1. LaNaTe2 (No. 166): HSE06 ΔH_f -1.6 eV per atom
2. BiRbP2O7 (No. 8): r²SCAN ΔH_f -2.2 eV per atom
3. Os2NiO6 (No. 146): r²SCAN+U ΔH_f -1.1 eV per atom
4. MgH6F8 (No. 147): r²SCAN+rVV10 ΔH_f -2.1 eV per atom
5. Mn2Al2O8H3 (No. 6): r²SCAN+rVV10 ΔH_f -2.2 eV per atom
6. LaBaNaCl6 (No. 143): r²SCAN ΔH_f -2.7 eV per atom
7. Pt2TiMgAs2 (No. 122): r²SCAN ΔH_f -0.9 eV per atom
8. RaIn2Ga2 (I4/mmm): PBEsol ΔH_f -0.4 eV per atom
9. Rh3TiTe6 (P-31c), no spin: r²SCAN ΔH_f -0.6 eV per atom
10. Nb4C3S (No. 156): r²SCAN ΔH_f -0.8 eV per atom
11. RbAuCl4 (C2/c): r²SCAN+rVV10 ΔH_f -1.2 eV per atom [measured: formation enthalpy = -614 kJ/mol (isoperibol solution calorimetry)]
12. TiSiC2 (No. 115): r²SCAN ΔH_f -0.2 eV per atom
13. NbZr2ScC4 (No. 139): r²SCAN ΔH_f -0.9 eV per atom
14. GaIn2ScN4 (No. 166): PET-OMat-S (machine-learned potential) ΔH_f -0.3 eV per atom
15. Ga4As3Sb (No. 156): LDA (remark: doubtful: it includes the strain energy of another functional's geometry) ΔH_f -0.2 eV per atom
16. Ca3La(BO3)3 (Amm2): r²SCAN ΔH_f -3.2 eV per atom
17. RuTaN (No. 129): LDA ΔH_f -0.8 eV per atom
18. NbOF3 (C2): r²SCAN+rVV10 ΔH_f -3.2 eV per atom
19. AlScLa (No. 194): PBE ΔH_f -0.2 eV per atom
20. SrTl2S2 (No. 166): optB86b-vdW ΔH_f -1.1 eV per atom
21. CaTaN2 (R-3m): r²SCAN ΔH_f -1.4 eV per atom [measured: formation enthalpy = -1.668 eV/atom (powder, high-temperature oxide melt drop solution calorimetry)]
22. TlPt2Ac (No. 51): r²SCAN ΔH_f -0.8 eV per atom
23. InYBaTe3 (No. 12): PBE ΔH_f -1.2 eV per atom
24. WVCN (No. 160): RPBE ΔH_f -0.3 eV per atom
25. MgAu2 (I4/mmm): r²SCAN ΔH_f -0.5 eV per atom
26. KHgAs (Cmcm): r²SCAN+rVV10 ΔH_f -0.4 eV per atom
27. MnEuSi (No. 194): r²SCAN ΔH_f -0.4 eV per atom
28. Th3As4 (No. 220): r²SCAN ΔH_f -1.6 eV per atom
29. InNi2Y6 (No. 71): r²SCAN ΔH_f -0.4 eV per atom
30. W2BaCs2O8 (No. 166): r²SCAN ΔH_f -2.6 eV per atom
31. UMnF6 (No. 148): r²SCAN+rVV10 ΔH_f -3.5 eV per atom
32. Pt3Rb2Te4 (No. 194): r²SCAN+rVV10 ΔH_f -0.6 eV per atom